DFT results

Within r²SCAN+rVV10, HgFe2Se4 [I-4] is found to have a calculated electronic band gap of 0.5 eV.
Within r2SCAN meta-GGA, MgZn(SeCN)4 [R3] is found to have a calculated electronic band gap of 2.4 eV.
In experiments on InSb2S4Cl (C2/m), the band gap is 1.8 eV (UV-vis diffuse reflectance). InSb2S4Cl [C2/m] was studied in HSE06+D3, where its calculated electronic band gap equals 2.2 eV.
trigonal InAl2PAs2 [#156] was studied in HSE06@PBE, where its calculated electronic band gap equals 1.6 eV.
hexagonal KAu5 [#191] was studied in r2SCAN meta-GGA, where its calculated electronic band gap equals 0.0 eV.
orthorhombic KN2(NH2) [#67] (start: HSE06) was studied in GW (G0W0 from HSE06), where its calculated electronic band gap equals 5.8 eV.
TiIrZnAl [F-43m] was studied in r²SCANh, where its calculated electronic band gap equals 0.8 eV.
Within DFT (PBE), trigonal ScInAlN3 [#156] is found to have a calculated electronic band gap of 1.7 eV.
Within DD-RSH-CAM with spin-orbit coupling, rhombohedral Ba2(BH4)As [#160] is found to have a calculated electronic band gap of 2.1 eV.
Within GW (G0W0 from r²SCAN), CsBrF [P4/mmm] is found to have a calculated electronic band gap of 5.8 eV.
Experiment gives CeO2 (Fm-3m) a band gap of 3.2 eV (bulk). ceria (CeO2) [#225] was studied in HSE06 hybrid DFT, where its calculated electronic band gap equals 3.6 eV.
Zr2Ta6C7 [Fm-3m] was studied in r2SCAN meta-GGA, where its calculated electronic band gap equals 0.0 eV.
rhombohedral Tl2NiPtO6 [#146] was studied in r²SCAN+U, where its calculated electronic band gap equals 0.3 eV.
Within r2SCAN meta-GGA, LiInI [C2/m] is found to have a calculated electronic band gap of 0.0 eV.
monoclinic Zr(SeO3)2 [#4] was studied in G0W0 with spin-orbit coupling, where its calculated electronic band gap equals 6.6 eV.
orthorhombic YIrGe [#62] was studied in r2SCAN meta-GGA, where its calculated electronic band gap equals 0.0 eV.